DFT results

According to r²SCAN, Ca2Mg2As2O in No. 139 has an elastic constant (C11) of 146 GPa, an elastic constant (C12) of 47.8 GPa, an elastic constant (C13) of 29.2 GPa, an elastic constant (C33) of 139 GPa, an elastic constant (C44) of 46.4 GPa and an elastic constant (C66) of 77.9 GPa.

At the r²SCAN level, Ca3Pd2Ga9 in No. 71 shows an elastic constant (C44) of 60.6 GPa, an elastic constant (C55) of 55.5 GPa and an elastic constant (C66) of 58.3 GPa.

According to r²SCAN+rVV10, La5In2Te2 in No. 64 has an elastic constant (C11) of 87.2 GPa, an elastic constant (C12) of 30.7 GPa, an elastic constant (C13) of 32.6 GPa, an elastic constant (C22) of 81.8 GPa, an elastic constant (C23) of 33.5 GPa and an elastic constant (C33) of 82.1 GPa.

At the r²SCAN level, CaZnPF in No. 129 shows an elastic constant (C11) of 165 GPa, an elastic constant (C12) of 25.9 GPa, an elastic constant (C13) of 40.4 GPa, an elastic constant (C33) of 107 GPa, an elastic constant (C44) of 32.4 GPa and an elastic constant (C66) of 27.0 GPa.

At the r²SCAN level, TiV3Mo3 in P-1 shows an elastic constant (C44) of 67.6 GPa, an elastic constant (C55) of 80.9 GPa, an elastic constant (C66) of 72.6 GPa, an elastic constant (C14) of 6.5 GPa, an elastic constant (C15) of -3.0 GPa and an elastic constant (C16) of 1.3 GPa.

At the r²SCAN+rVV10 level, LaCu2Sb2O4Se2 in I4/mmm shows an elastic constant (C11) of 148 GPa, an elastic constant (C12) of 65.3 GPa, an elastic constant (C13) of 35.1 GPa, an elastic constant (C33) of 91.3 GPa, an elastic constant (C44) of 26.1 GPa and an elastic constant (C66) of 64.6 GPa.

According to r²SCAN, Sc4GaC2As in No. 187 has an elastic constant (C11) of 196 GPa, an elastic constant (C12) of 69.2 GPa, an elastic constant (C13) of 46.0 GPa, an elastic constant (C33) of 220 GPa and an elastic constant (C44) of 61.7 GPa.

According to r²SCAN, Sr3Ni2Ge4 in No. 12 has an elastic constant (C44) of 39.6 GPa, an elastic constant (C55) of 49.6 GPa, an elastic constant (C66) of 37.4 GPa, an elastic constant (C15) of -5.0 GPa, an elastic constant (C25) of -14.1 GPa and an elastic constant (C35) of -16.5 GPa.

At the r²SCAN level, CaIrSi in No. 62 shows an elastic constant (C11) of 230 GPa, an elastic constant (C12) of 74.6 GPa, an elastic constant (C13) of 92.5 GPa, an elastic constant (C22) of 191 GPa, an elastic constant (C23) of 104 GPa and an elastic constant (C33) of 165 GPa.

According to r²SCAN, PdPtCuIn in No. 47 has an elastic constant (C11) of 229 GPa, an elastic constant (C12) of 142 GPa, an elastic constant (C13) of 146 GPa, an elastic constant (C22) of 229 GPa, an elastic constant (C23) of 133 GPa and an elastic constant (C33) of 242 GPa.

At the r²SCAN level, rock-salt TiC shows an elastic constant (C11) of 531 GPa, an elastic constant (C12) of 130 GPa and an elastic constant (C44) of 188 GPa. Experimentally, it has a C11 of 500 GPa (NaCl structure), a C12 of 113 GPa and a C44 of 175 GPa (NaCl structure).

At the r²SCAN level, Zr5Ge2Te in No. 140 shows an elastic constant (C11) of 250 GPa, an elastic constant (C12) of 69.2 GPa, an elastic constant (C13) of 77.2 GPa, an elastic constant (C33) of 208 GPa, an elastic constant (C44) of 80.1 GPa and an elastic constant (C66) of 79.4 GPa.